Calculated properties

compound	symmetry	system	measured	functional	remark	result
Al2PAs	R3m	-	-	PBEsol	-	ΔE$_f$ -0.5 eV atom⁻¹
GaAlP2	P-4m2	-	-	PBEsol	-	mean atomic volume 20 Å³ per atom
GdIrH$_2$	P6$_3$/mmc	element: H	-	a learned potential, harmonic, on a structure that the potential relaxed and DFT didn't	-	wavenumber of the lowest-lying q = 0 optical phonon computed with an ML potential (negative for an unstable mode) 56 cm-1; MLIP highest zone-center phonon frequency without the non-analytical correction 2012 cm-1; phonon ω$_{min}$ over cell-doubling q (ML potential, < 0 if imaginary) 31 cm-1; wavenumber of the largest imaginary mode from a machine-learned force field (written as negative, 0 if absent) 0 cm-1; highest phonon frequency from a machine-learned interatomic potential 2013 cm-1; average vibrational frequency calculated with a machine-learned force field 696 cm-1
Li$_2$SiN$_2$	I$\bar{4}$2d	-	-	r2SCAN	-	ΔE$_f$ -1.1 eV atom⁻¹
Ni3ZnGaGe	P-6m2	no spin	-	r2SCAN	-	mean atomic volume 14 Å³ per atom
(100) LaMnRuSi$_2$ surface	I$\bar{4}$m2	8.1 Å thin film	-	PBEsol	-	total magnetic moment per atom 0.5 μB/atom
HfIr$_3$	Pm$\bar{3}$m	biaxial ε$_∥$ = +2.4%, (001) plane	-	r2SCAN	-	minimum optical phonon frequency ω$_{min}$ at the Γ point (imaginary modes negative) 119.4 cm-1
AgCd	Pm$\bar{3}$m	[111] axis strained uniaxially by -2.4%	unstrained AgCd (Pm-3m): volume 18.46 Å³/atom (diffraction)	PET-OMAD-S (machine-learned potential)	-	mean atomic volume 18 Å³ per atom
Ti$_4$Ga$_2$CN	P$\bar{3}$m1	-	-	PBE	doubtful: it includes the strain energy of another functional's geometry	ΔE$_f$ -1.0 eV atom⁻¹
Ba$_2$LaNbO$_6$	C2/m	-	-	r2SCAN	-	high-frequency dielectric constant ε$_∞$ (r2SCAN) 4.49
ordered Mg$_{0.5}$Zn$_{0.5}$Te	Cm	-	-	PBEsol	doubtful	low-frequency dielectric constant 10
Li$_2$LaSbSe$_4$	C2	-	-	r2SCAN with spin-orbit coupling	-	bandgap computed using r2SCAN with SOC 1.06 eV
Bi$_2$Te$_3$	R$\bar{3}$m	freestanding sheet, 2 ML	-	LDA	-	cleaving energy 0.4 J/m^2
MgScAlO$_4$	P2/m	-	-	r2SCAN+rVV10	-	total magnetic moment per atom 0.0 μB/atom
Ba$_2$TaSnO$_6$	P4/mmm	biaxial ε$_∥$ = +4.5%, (001) plane	-	r2SCAN+SOC	doubtful	average DOS within approximately ±0.4 eV of the Fermi level 0.172 states/eV per atom
BiNbHTe	R3m	-	-	r2SCAN	-	max. atomic moment 0.22 μB; magnetization 0.07 T; magnitude of the spin polarization at the Fermi level 18 %; energy change from FM to the most stable non-FM ordering 0.0 meV per magnetic atom
FeHfTe	F$\bar{4}$3m	-	-	r2SCAN+rVV10	-	largest principal effective mass of holes 1.10 m_0; splitting between the top two valence bands at the VBM 0.00 eV; smallest splitting between the lowest and next conduction bands near the conduction band minimum 0.42 eV; minimum VB1–VB2 splitting over states near the VBM 0.00 eV; complexity factor N$_v$*K* for electrons 11.1
TlTaF$_6$	P4$_2$/mcm	-	-	r2SCAN	-	theoretical density 5.63 g/cc; energy relative to competing phases 10 meV atom⁻¹; cohesive energy per atom 5.11 eV atom⁻¹
GaSiS	R$\bar{3}$m	-	-	DD-RSH-CAM with spin-orbit coupling	-	calculated energy band gap 2.0 eV
TiTa$_6$W	R3m	-	-	anisotropic Eliashberg theory in PBEsol	-	anisotropic Eliashberg T$_c$ 7.9 K
β-ZrNCl	-	-	-	PBE+D3(BJ)	-	minimum optical phonon frequency ω$_{min}$ at the Γ point (imaginary modes negative) 123.4 cm-1; directionally averaged lattice thermal conductivity κ$_L$ at 300 K 12.45 W m⁻¹ K⁻¹; lattice thermal conductivity perpendicular to the c axis at 300 K 17.79 W m⁻¹ K⁻¹; κ$_L$,c(300 K) 1.784 W m⁻¹ K⁻¹; average κ$_L$ at 300 K (isotopically pure) 13.09 W m⁻¹ K⁻¹
Ag$_3$Sn	Pm$\bar{3}$m	-	-	PBE	-	average DOS within approximately ±0.2 eV of the Fermi level 0.334 states/eV per atom; average v$_F$ 10.93 10⁵ m/s
BN	F$\bar{4}$3m	biaxial ε$_∥$ = +3%, (001) plane	unstrained BN (cubic, F-43m): band gap 6.36 eV (indirect)	HSE06@PBE	-	calculated energy band gap 5.0 eV
AlTaC2	R-3m	-	-	r2SCAN	-	bulk resistivity at room temperature 28 μΩ cm
monoclinic InSe	-	freestanding sheet, 1L	-	PET-OMAD-S+D3(BJ) (machine-learned potential)	-	cleaving energy 0.7 J/m^2
LiSrAs	Pnma	-	-	optB86b-vdW	-	total magnetic moment per atom 0.0 μB/atom
EuNi$_2$	Fd$\bar{3}$m	-	-	r2SCAN	-	shear modulus of elasticity 41 GPa; Young modulus 109 GPa
K6Pr4Te5	P-3m1	-	-	r2SCAN	-	theoretical density 3.32 g/cc; energy relative to competing phases 62 meV atom⁻¹; N(E$_F$) 0.52 per eV per atom
Mn$_4$Al	P2$_1$3	-	-	r2SCAN	-	mean atomic volume 14 Å³ per atom
ordered In$_{0.5}$Ga$_{0.5}$S	I4/mcm	-	-	r2SCAN+rVV10	-	theoretical density 4.52 g/cc; cohesive energy per atom 3.61 eV atom⁻¹
Ba5Nb8O18	P4/mmm	-	-	r2SCAN, from the optical spectrum	-	Drude plasma energy ħω_p 3.49 eV
Hg$_7$Sb$_2$OF$_{14}$	P1	-	-	r2SCAN	-	calculated Kane energy at the minimum direct band gap 1.43 eV